r2SCAN run on Ni2AuGa [P4/mmm], ε_biax = -1.2% in the (001) plane finished: volume = 12.8 Å3/atom
PBEsol run on V8Zn [I4/mmm] finished: volume = 13.0 Å3/atom
r2SCAN run on YPt [Pm-3m] finished: volume = 21.1 Å3/atom
rev-vdW-DF2 run on Bi2OSe2 [P4/nmm] finished: volume = 24.3 Å3/atom
HISS run on SnSi4O9 [C2] finished: volume = 11.0 Å3/atom
r2SCAN run on NiZrO3 [R-3] finished: volume = 11.4 Å3/atom
PET-OMat-S (machine-learned potential) run on In7Zn2 [P-31m] finished: volume = 25.4 Å3/atom
mBEEF run on SrMgZnGa2 [I-4m2] finished: volume = 22.2 Å3/atom
r2SCAN+rVV10 run on Rb4I2BrCl [P2/m] finished: volume = 42.8 Å3/atom
r2SCAN run on Sc4AuGaO [Cmcm] finished: volume = 18.4 Å3/atom
rev-vdW-DF2 run on AuCN [P6mm] finished: volume = 16.7 Å3/atom
r2SCAN+rVV10 run on K4Cu3Br10 [I4/mmm] finished: volume = 27.3 Å3/atom
r2SCAN+rVV10 run on RuAs3O7 [Cmcm] finished: volume = 12.5 Å3/atom
HSE06 run on LaYTa2O8 [Cm], 2/2 superlattice finished: volume = 13.4 Å3/atom
r2SCAN run on TiCo5Al4 [P4/mmm] finished: volume = 11.8 Å3/atom
r2SCAN+rVV10 run on Hg2SeS [P-4m2] finished: volume = 27.3 Å3/atom
r2SCAN+rVV10 run on RhAsSe [Pca2_1] finished: volume = 17.6 Å3/atom
SG4 run on PbZn5Se4Te2 [P3m1] finished: volume = 26.4 Å3/atom
HSE06 run on La2PSb [P4/mmm] finished: volume = 31.4 Å3/atom
r2SCAN+rVV10 run on KBaFeS4 [Pnma] finished: volume = 25.2 Å3/atom
r2SCAN+rVV10 run on rock-salt SrS finished: volume = 27.2 Å3/atom [expt.: volume = 27.14 Å³/atom (diffraction)]
SevenNet-l3i5 (machine-learned potential) run on TaPt4 [I4/m] finished: volume = 15.9 Å3/atom
r2SCAN+D4 run on In3Al2N2P3 [R3m], +1.2% axial strain in the [1-100] direction finished: volume = 19.2 Å3/atom
r2SCAN run on Ca2FeIr3Ge4 [P-4m2] finished: volume = 17.9 Å3/atom